Calculated properties

## Mn2FePtPd8 [No. 8]
r2SCAN+rVV10 results
calculated band gap: 0.00 eV

## PbBrI [No. 11], +2% biaxial strain parallel to (100)
HSE06 results
calculated band gap: 3.11 eV

## CeS2Cl2 [No. 12]
HSE06 results
calculated band gap: 1.58 eV

## MgHg4SeTe4 [Imm2]
LDA results
calculated band gap: 0.00 eV

## Cs3Rb4Au5O2 [No. 71]
r2SCAN results
calculated band gap: 0.76 eV

## Ca2PdGe [No. 38]
r2SCAN results
calculated band gap: 0.00 eV

## BiSbSiO5 [No. 8]
GW (G0W0@PBEsol) results
calculated band gap: 3.75 eV

## SbP2O6 [No. 63]
HSE06 results
calculated band gap: 0.00 eV

## BiPd2Te2 [No. 194]
HSE06 results
calculated band gap: 0.00 eV

## wurtzite cadmium monoxide(11-20) surface [No. 186], slab thickness = 14.5 Å
HSE06 results
calculated band gap: 1.48 eV
measured: bulk CdO (Fm-3m): optical gap 2.5 eV

## Sn2Sb2Te4S [No. 164]
HSE06 results
calculated band gap: 0.51 eV

## ordered ScSb0.5P0.5 [No. 166]
HSE06 results
calculated band gap: 0.00 eV

## Mg3Pt6CoNi2 [No. 12]
GAM results
remark: doubtful: it relaxed to a cell whose proportions differ from the given one's by over 8%
calculated band gap: 0.00 eV

## ZnPt(NH3)4(C2O4)2·4H2O [Immm]
HSE06 results
calculated band gap: 4.71 eV

## AgCdSbS4 [C2], I-4 order
r2SCAN50 results
calculated band gap: 4.82 eV

## brannerite-type zinc metavanadate
HLE16 results
calculated band gap: 2.17 eV
measured: band gap 2.09 eV (powder, diffuse reflectance)

## NaMoSbO5 [No. 14]
HSE06 results
calculated band gap: 4.37 eV

## Pt3Sn2SeS9 [No. 8], sheet, 2-layer-thick film
HSE06+D3(BJ) results
calculated band gap: 1.85 eV

## C12H12HgI2N2 [No. 2]
HSE06 results
calculated band gap: 3.20 eV

## SmCuPCl [No. 166]
HSE06 results
remark: 4f levels left out
calculated band gap: 1.25 eV

## TaNbAsBi [No. 8]
HSE06 results
calculated band gap: 0.00 eV

## Ag2ZnSiS2Se2 [No. 42]
DD-r2SCANH results
calculated band gap: 1.91 eV

## Rb3ZnB5O10 [P21/c]
HSE06 results
calculated band gap: 6.04 eV

## C8H6N2O2 [No. 2]
HSE06 results
calculated band gap: 2.81 eV